First-principles data

According to DFT (r2SCAN), ZnPt4 in I4/m has a mean atomic volume of 15.0 Å3/atom.

According to r2SCAN+SOC, GaCuMg4 in I422 (-1.5% biaxial strain parallel to (100)) has a mean atomic volume of 18.7 Å3/atom.

According to DFT (r2SCAN), Ba2PrNbO6 in P21/c has a mean atomic volume of 16.1 Å3/atom. In experiments on it, the volume is 15.77 Å³/atom (diffraction).

According to vdW-DF3-opt1, Zn2Si in Fm-3m has a mean atomic volume of 16.5 Å3/atom.

According to DFT (r2SCAN), PtIr5V2 in Amm2 has a mean atomic volume of 13.9 Å3/atom.

At the DFT (r2SCAN) level, In2CdIrRb in P4/mmm shows a mean atomic volume of 28.7 Å3/atom.

At the DFT (r2SCAN) level, Cu3VSe4 in P-43m shows a mean atomic volume of 21.8 Å3/atom.

According to vdW-DF-C09, AuIrMo in P2_1/m has a mean atomic volume of 15.3 Å3/atom.

According to DFT (r2SCAN), Co3Mo2Si4 in Imm2 (+3.6% biaxial strain parallel to (001)) has a mean atomic volume of 14.1 Å3/atom.

At the PET-OMat-S (machine-learned potential) level, Zn6TiO8 in Fm-3m (-1.5% uniaxial strain along [111]) shows a mean atomic volume of 10.8 Å3/atom.

According to HISS, Ca4Ni4Ga in C2/m has a mean atomic volume of 20.5 Å3/atom.

According to r2SCAN+D3(BJ), SrRbCO3F in P-6m2 has a mean atomic volume of 16.4 Å3/atom. In experiments on it, the volume is 16.65 Å³/atom (293 K, diffraction).

At the hybrid DFT (HSE06) level, Li2Zn2Ga2AsP3 in P-4m2 shows a mean atomic volume of 18.1 Å3/atom.

At the SevenNet-0 (machine-learned potential) level, Al2In2Se3S in Cm shows a mean atomic volume of 30.7 Å3/atom.

According to DFT-PBEsol, WTa2Zr2C5 in C2/m has a mean atomic volume of 11.4 Å3/atom.

According to DFT (r2SCAN), Pt8Co in I4/mmm has a mean atomic volume of 14.9 Å3/atom.

At the DFT (r2SCAN) level, La4Ga2N in I4/mmm shows a mean atomic volume of 28.2 Å3/atom.

At the GFN1-xTB (tight binding) level, Cu2HgBr2I2 in P1 shows a mean atomic volume of 31.5 Å3/atom.

At the DFT (r2SCAN) level, Mn2V2O7 in C2/c shows a mean atomic volume of 13.6 Å3/atom. In experiments on Mn2V2O7 (C2/m), the volume is 12.85 Å³/atom (diffraction).

At the r2SCAN+U level, CrLaBa2O6 in C2/m shows a mean atomic volume of 15.0 Å3/atom.

At the DFT-PBEsol level, Li2Ga2SSe3 in C2 shows a mean atomic volume of 22.1 Å3/atom.

At the hybrid DFT (HSE06) level, Al3Fe2Mn in Cmmm shows a mean atomic volume of 13.9 Å3/atom.

According to DFT (LDA), GeSiC in P3m1 (pressurized to 6 GPa) has a mean atomic volume of 12.9 Å3/atom.

According to SOGGA11, NbO in Pm-3m (+3% biaxial strain in the (110) plane) has a mean atomic volume of 12.8 Å3/atom. Experimentally, unstrained NbO (Pm-3m) has a volume of 12.44 Å³/atom (diffraction).